First-principles data

Task: estimate the r2SCAN meta-GGA result for BaLaAu3 (Cmcm).
Answer: incompressibility 57 GPa

Task: estimate the r²SCAN+U result for Mg2WMoO6 (P1).
Answer: elastic stiffness constant C11 306 GPa, elastic stiffness constant C12 135 GPa, elastic stiffness constant C13 126 GPa, elastic stiffness constant C22 289 GPa, elastic stiffness constant C23 136 GPa and elastic stiffness constant C33 272 GPa

Q: What does r2SCAN meta-GGA give for L21 Cu2HfAl?
A: The average Bader volume of Cu is 17.1 Å3, the average Bader volume of Hf is 13.7 Å3 and the average Bader volume of Al is 10.5 Å3.

Task: estimate the r2SCAN meta-GGA result for chromium at the magnesium position in MgBi2O6 (P42/mnm) (substituted fraction x = 1/4) (remark: doubtful: the moment doesn't fit the electron count, so bands are partly filled on this k-mesh).
Answer: cell spin magnetic moment 3.104 μ_B and largest local magnetic moment (spin contribution) 2.791 μ_B

Q: What does r²SCAN+rVV10 with HSE06 band edges give for I-43d Bi4Ge3O12(110) on Cmc21 Y3GaO6(110)?
A: The VBO (Bi4Ge3O12 relative to Y3GaO6) is 0.23 eV.

Q: What does r²SCAN+rVV10 give for GaP(110)/BiFeO3(11-20)?
A: The work of interfacial separation is 1.49 J m⁻², the smallest cross-interface atomic separation is 1.87 Å and the dipole potential step across the interface is 0.302 eV.

Q: What does r2SCAN meta-GGA give for a (0 1 3)-oriented Cr3SiB4 surface (Pmmm)?
A: The E_vac − EF is 4.80 eV.

Q: What does r2SCAN meta-GGA give for Ca3Pd9AuB2 (P-3m1)?
A: The DOS at EF is 0.27 per eV per atom.

Q: What does r²SCAN+rVV10 give for Nb4O5(101)/InSe(0001) (P-6m2)?
A: The smallest cross-interface atomic separation is 2.56 Å and the dipole potential step across the interface is -1.62 eV.

Task: estimate the PBEsol+D3 result for Zn2SSe (R3m) (at 4.5 gigapascals).
Answer: calculated minimum vertical band gap 1.830 eV

Task: estimate the HSE06+D3 result for TiMoO4F2 (Pm).
Answer: B (HSE06) 52 GPa, shear modulus (HSE06) 45 GPa and modulus of elasticity (HSE06) 105 GPa

Q: What does r²SCAN with HSE06 band edges give for interstitial Mg in Mg3BiN (Pm-3m) (in the growth that favours it most) (remark: further charges may be stable)?
A: The formation energy (EF = Eg/2) is 4.25 eV.

Task: estimate the r2SCAN meta-GGA result for the 121Sb Mössbauer resonance in Sc5In2Sb (I4/mcm).
Answer: Sb isomer shift δ (vs. InSb) 1.74 mm/s, eQV_zz(Sb) 0.55 mm/s, zz component of the Sb electric-field-gradient tensor in its principal axis system -1.26 ×10²¹ V/m² and Sb-site field-gradient asymmetry parameter 0.00

Q: What does r2SCAN meta-GGA give for Mn3AsTe4 (I-42m) (remark: not the ground state)?
A: The net spin moment is 1.75 μ_B/atom.

Q: What does HSE06 hybrid DFT give for Bi25VO40 (C2)?
A: The calculated band gap is 2.96 eV.

Task: estimate the HSE06+SOC result for Al0.25Ga0.75As/In0.5Ga0.5P on GaAs(001).
Answer: CBO (In0.5Ga0.5P relative to Al0.25Ga0.75As) -0.013 eV, VBO (Al0.25Ga0.75As relative to In0.5Ga0.5P) 0.329 eV, calculated Eg(Al0.25Ga0.75As) 1.623 eV and calculated Eg(In0.5Ga0.5P) 1.940 eV

Q: What does r2SCAN meta-GGA give for Sc5TaN6 (C2/m)?
A: The volume per atom is 11.1 Å^3/atom.

Task: estimate the optB86b-vdW result for LuAu2In2 (I4/mmm).
Answer: calculated band gap 0.00 eV

Task: estimate the r2SCAN meta-GGA result for cubic Lu2Ge2O7.
Answer: effective mass of electrons 0.34 m_0

Task: estimate the HSE06 hybrid DFT result for silicon at the gallium position in CuCdGaS3 (Cm).
Answer: charge-state transition level (0/+1) referenced to the VBM 1.39 eV and charge-state transition level (0/+1) under the CBM 0.02 eV

Q: What does r²SCAN+rVV10 give for AgAuF4(110)/CuGaSe2(110)?
A: The work of interfacial separation is 0.732 J m⁻², the smallest cross-interface atomic separation is 1.96 Å and the dipole potential step across the interface is 0.158 eV.

Q: What does r²SCAN with HSE06 band edges give for the hydrogen interstitial in Sr3WN4 (Pmn21) (at the defect's most favorable μ limit)?
A: The defect formation energy ΔHD,q (q = +1, EF = EV) is -0.71 eV and the defect formation energy ΔHD,q (q = -1, EF = EV) is 2.62 eV.

Task: estimate the rigid-ion Morse (force field) result for scheelite-type ZrGeO4 (+0.75% (001) biaxial strain).
Answer: lowest optical phonon frequency at Γ (imaginary shown as negative) 169.4 cm^-1

Task: estimate the r2SCAN meta-GGA result for Zr2TiAu (Ama2).
Answer: DOS at EF 0.90 per eV per atom

Task: estimate the HSE06 hybrid DFT result for MgWS4 (P2/c) (-3% biaxial strain in the (100) plane).
Answer: calculated band gap 0.56 eV

Q: What does HSE06 hybrid DFT give for Na3TbTm2Te6 (C2/m) (remark: 4f levels left out)?
A: The calculated band gap is 1.81 eV.

Task: estimate the r2SCAN meta-GGA result for Ca2AuGe2Si (Fmmm).
Answer: unscreened plasma energy of the conduction electrons 2.07 eV, unscreened plasma energy (minimum over polarisation directions) 1.69 eV, energy of the lowest plasmon mode 13.44 eV, total solar absorptance of an opaque surface 55 %, visible light transmission (VLT) through a 10 nm film 22 % and width of the photon-energy range with hyperbolic dispersion 0.00 eV

Q: What does DD-RSH-CAM give for zirconium at the lanthanum position in LaAgOTe (P4/nmm)?
A: The charge-state transition level (0/+1) referenced to the VBM is 1.62 eV, the charge-state transition level (0/+1) under the CBM is 1.08 eV, the charge-state transition level (-1/0) referenced to the VBM is 2.22 eV and the charge-state transition level (-1/0) under the CBM is 0.47 eV.

In experiments on FeSi (P213), the C11 is 316.7 GPa (single crystal, 300 K), the C12 is 105.8 GPa (single crystal, 6.5 K, ultrasonic pulse-echo) and the C44 is 125.2 GPa (single crystal, 300 K).
Task: estimate the r²SCAN0 result for epsilon-FeSi (remark: in the listed cell's axes, as a mean over any domains of the calculated P2_1 structure).
Answer: single-crystal elastic constant C11 281 GPa, single-crystal elastic constant C12 71.7 GPa, single-crystal elastic constant C13 71.7 GPa, single-crystal elastic constant C33 281 GPa, single-crystal elastic constant C44 124 GPa and single-crystal elastic constant C66 124 GPa

Q: What does r²SCAN+SOC give for Sc2FeAl4Si2 (I4/mmm)?
A: The MAE density is 0.013 MJ/m³ and the magnetocrystalline anisotropy (MCA) is 0.012 meV per magnetic atom.

Q: What does r²SCAN+rVV10 give for LaBiSe3 (Pnma)?
A: The zz component of the La electric-field-gradient tensor in its principal axis system is -8.11 ×10²¹ V/m², the La-site field-gradient asymmetry parameter is 0.33, the modulus of the lanthanum nuclear quadrupole coupling e²Qq/h is 40.4 MHz, the highest La NQR frequency is 8.56 MHz, the zz component of the Bi electric-field-gradient tensor in its principal axis system is 13.1 ×10²¹ V/m² and the Bi-site field-gradient asymmetry parameter is 0.09.

Q: What does r²SCAN+rVV10 with HSE06 band edges give for promethium at the cadmium position in MgCdTe2 (R3m) (at the defect's most favorable μ limit) (remark: further charges may be stable)?
A: The defect formation energy ΔHD,q (q = +1, EF = EV) is 0.11 eV, the defect formation energy ΔHD,q (q = -1, EF = EV) is 4.41 eV and the defect formation energy ΔHD,q (q = -2, EF = EV) is 7.38 eV.